BaPaPN<sub>4</sub> [P2<sub>1</sub>/m] / r2SCAN / mean Bader basin volume (Ba): 25.4 Å³ / mean Bader basin volume (Pa): 16.3 Å³ / mean Bader basin volume (P): 3.5 Å³ / mean Bader basin volume (N): 15.9 Å³
holmium thiophosphate [I4<sub>1</sub>/acd], for T = 300 K / r2SCAN / lattice thermal conductivity: 1.4 W/(m K) / isotopically pure lattice thermal conductivity: 1.4 W/(m K) / lattice thermal conductivity in 100 nm grains: 0.94 W/(m K) / lattice thermal diffusivity: 0.88 mm²/s / isochoric heat capacity: 1.57 MJ/(m³ K) / heat capacity weighted anharmonic linewidth percent of frequency: 3.5
TmMoO<sub>4</sub>F [C2/m], nitrogen incorporated on the oxygen sublattice, Wyckoff position 8j (0.21, 0.31, 0.16), chemical potential limit giving the lowest defect formation energy / r2SCAN with HSE06 band edges / formation energy with Fermi level at valence band top (charge +3): 1.16 eV / formation energy with Fermi level at valence band top (charge +2): 0.78 eV / formation energy with Fermi level at valence band top (charge +1): 1.82 eV / formation energy with Fermi level at valence band top (charge 0): 3.63 eV / formation energy with Fermi level at valence band top (charge -1): 6.12 eV
Rh5B4 [P63/mmc], (10-10) surface, ending in half a plane of Rh over Rh3B4 / r2SCAN / work function: 4.63 eV
Ti-V-Ru compound TiV<sub>2</sub>Ru [Immm], neutral titanium vacancy defect, Ti-rich limit / r2SCAN / formation energy: 3.98 eV
Nd-Au-Bi compound Nd<sub>3</sub>Au<sub>3</sub>Bi<sub>4</sub> [I-43d], (110) surface plane, outermost layer a half layer of Bi, subsurface NdAu, from the bulk band edges / HSE06 (remark: 4f levels left out) / surface ionization energy: 4.64 eV
Cu<sub>3</sub>Sn (100)/W<sub>5</sub>Si<sub>3</sub> (101) interface / r2SCAN+rVV10 / work of separation: 2.93 J/m² / shortest distance across: 2.41 Å / contact potential: -0.06 eV
Ho4Ni2InGe4 [C2/m] / r2SCAN / nearest neighbours (Ni–Ge): 2.36 Å / nearest neighbours (In–Ge): 2.83 Å / nearest neighbours (Ho–Ge): 2.89 Å
Cs2NaBiCl6 [Fm-3m] / r2SCAN+rVV10 shifted to the HSE06 gap / refractive index at long wavelengths: 1.80 / electronic permittivity: 3.26 / refractive index at 589 nm: 1.85 / Abbe number: 26 / onset of direct absorption at 1 per μm: 4.87 eV / theoretical onset above band gap: 0.18 eV
Sr-Au-Al compound SrAuAl [P2<sub>1</sub>3] / r2SCAN (remark: metallic, and in good metals electrons carry most of the heat) / electronic thermal conductivity by Wiedemann Franz at 300 K: 23 W/(m K) / bulk over shear modulus: 3.18 / longitudinal sound speed: 3.47 km/s / transverse sound speed: 1.63 km/s / mean sound speed: 1.84 km/s / Debye temperature: 183 K / minimum lattice thermal conductivity: 0.42 W/(m K)
CsNa<sub>8</sub>B<sub>21</sub>O<sub>36</sub> [I-4], nitrogen incorporated on the oxygen sublattice, Wyckoff site 8g, x = 0.07, y = 0.2, z = 0.53 / r2SCAN with HSE06 band edges / zero phonon line (electron capture at charge 0): 3.84 eV / relaxation energy (electron capture at charge 0): 1.83 eV / mean phonon energy (electron capture at charge 0): 103 meV / classical barrier to nonradiative capture (electron capture at charge 0): 0.55 eV / emission peak if radiative (electron capture at charge 0): 2.01 eV / emission width at 300 K (electron capture at charge 0): 1.04 eV
ordered Ga<sub>0.25</sub>Al<sub>0.75</sub>N [P3m1] / HSE06 / theoretical smallest direct gap: 4.768 eV [measured: Ga0.25Al0.75N (alloy, wurtzite, P63mc): band gap 5.25 eV (film, 300 K, deep-UV photoluminescence)]
amorphous Ge22S78 / r2SCAN+rVV10 (remark: a learned potential made the glass) / harmonic heat capacity (100 K): 0.304 J/(g K) / harmonic heat capacity (150 K): 0.401 J/(g K) / harmonic heat capacity (200 K): 0.465 J/(g K) / harmonic heat capacity (250 K): 0.505 J/(g K) / harmonic heat capacity (300 K): 0.532 J/(g K) / harmonic heat capacity (400 K): 0.562 J/(g K)
HoMoO4Br [P-1] / r2SCAN / mean Bader basin volume (Ho): 13.6 Å³ / mean Bader basin volume (Mo): 10.6 Å³ / mean Bader basin volume (O): 15.7 Å³ / mean Bader basin volume (Br): 35.0 Å³
PtGeS [Pca2<sub>1</sub>] / GW (G0W0@r2SCAN) / theoretical least direct gap: 2.02 eV / quasiparticle weight at valence top: 0.78 / quasiparticle weight at conduction bottom: 0.78 / theoretical least direct gap with spin-orbit coupling: 1.99 eV
ordered CdSe<sub>0.2</sub>S<sub>0.8</sub> [R3m], iron incorporated on the cadmium sublattice, 3a (0, 0, 0) / HSE06 / transition level above valence band (+1/0): 0.49 eV / transition level below conduction band (+1/0): 1.22 eV
Ba<sub>2</sub>SnSe<sub>2</sub>S<sub>2</sub> [Ama2] / a thermal average over PBEsol's bands (fitted to HSE06's, with spin-orbit coupling) / electrons' conductivity mass on HSE06's bands: 0.559 mₑ / holes' conductivity mass on HSE06's bands: 1.183 mₑ
hafnium carbide Hf<sub>6</sub>C<sub>5</sub> [C2/m] / r2SCAN / volume: 13.7 Å³/atom
CaSmCuO<sub>3</sub>Cl [P4/nmm] / r2SCAN / rms displacement along one axis at 298 K (Ca): 0.093 Å / rms displacement along one axis at 298 K (Sm): 0.077 Å / rms displacement along one axis at 298 K (Cu): 0.073 Å / rms displacement along one axis at 298 K (O): 0.094 Å / rms displacement along one axis at 298 K (Cl): 0.112 Å
ordered Ga<sub>0.875</sub>Al<sub>0.125</sub>P [F-43m], conduction electrons / PBEsol on HSE06 bands + SOC / density of states mass of all valleys at 300 K: 1.4 m_e / effective density of states at 300 K: 4.2 ×10¹⁹ per cm³ / modelled Seebeck coefficient at 1e18 per cm3 at 300 K: -470 μV/K / modelled highest power factor at 300 K: 40 μW/(cm K²) / electronic permittivity: 9.10 / static permittivity: 11.1
calcium magnesium scandium sulfide CaMgSc<sub>4</sub>S<sub>8</sub> [R3m] / r2SCAN (remark: signs depend on the cell's orientation) / piezoelectric stress coefficient (e15): -0.20 C/m² / piezoelectric stress coefficient (e22): 0.26 C/m² / piezoelectric stress coefficient (e31): -0.21 C/m² / piezoelectric stress coefficient (e33): 0.46 C/m²
KSb(SO<sub>4</sub>)<sub>2</sub> [P2<sub>1</sub>/c] / r2SCAN / energy above hull: 0.0 meV/atom / cohesive energy: 4.28 eV/atom / density: 3.40 g/cm³ / formation energy with spin-orbit coupling: -1.610 eV/atom [measured: KSb(SO4)2 (phase not stated): density 3.3396 g/cm³ (277 K)]
CsPuSeF<sub>2</sub> [Cmcm] / r2SCAN+rVV10 / field gradient Vzz (F): 2.36 ×10²¹ V/m² / field gradient's asymmetry (F): 0.02
Al<sub>5</sub>As<sub>3</sub>Se<sub>3</sub> [Pmm2] / r2SCAN / bulk over shear modulus: 1.73 / longitudinal sound speed: 4.99 km/s / transverse sound speed: 2.85 km/s / mean sound speed: 3.17 km/s / Debye temperature: 326 K / minimum lattice thermal conductivity: 0.71 W/(m K)
bismuth gold oxide BiAu<sub>3</sub>O<sub>6</sub> [C2/m] / r2SCAN / mean Bader charge (Bi): 2.04 e / mean Bader charge (Au): 1.21 e / mean Bader charge (O): -0.95 e
Ni<sub>2</sub>B (101)/AgGaS<sub>2</sub> (110) interface / r2SCAN+rVV10 (remark: this method failed a lab check: work of separation) / work of separation: 1.90 J/m²
barium palladium indium arsenide Ba<sub>2</sub>Pd<sub>4</sub>InAs<sub>3</sub> [P-4m2] / r2SCAN / colour CIELAB (L*): 76 / colour CIELAB (a*): 2 / colour CIELAB (b*): 30 / colour CIELAB (C*): 30
hafnium telluride Hf<sub>2</sub>Te<sub>3</sub> [R3m] / a learned potential, on a structure that the potential relaxed and DFT didn't / volume by a learned potential, on a structure that it relaxed and DFT didn't: 28.26 Å³ per atom / formation energy by a learned potential, on a structure that it relaxed and DFT didn't: -0.862 eV per atom / energy above rivals by a learned potential, on a structure that it relaxed and DFT didn't: 98 meV per atom
strontium cadmium oxide Sr<sub>2</sub>CdO<sub>3</sub> [Immm] / r2SCAN / lowest optical phonon at the zone centre (negative if imaginary): 65.11 cm⁻¹ / mean electronic relative permittivity: 4.135 / long-wavelength refractive index (mean over directions): 2.034
potassium telluride K<sub>2</sub>Te<sub>5</sub> [C2/m] / r2SCAN / volume: 38.0 Å³/atom
Mg-Ga-Sn compound Mg<sub>5</sub>GaSn [P4/mmm], neutral antisite gallium on the tin sublattice, 28-atom supercell, elemental reference states / optB88-vdW (remark: doubtful: it includes the strain energy of another functional's geometry) / formation energy: 0.11 eV
yttrium monoaluminate [Pmc2<sub>1</sub>] / r2SCAN / nearest neighbours (Al–O): 1.79 Å / nearest neighbours (Y–O): 2.29 Å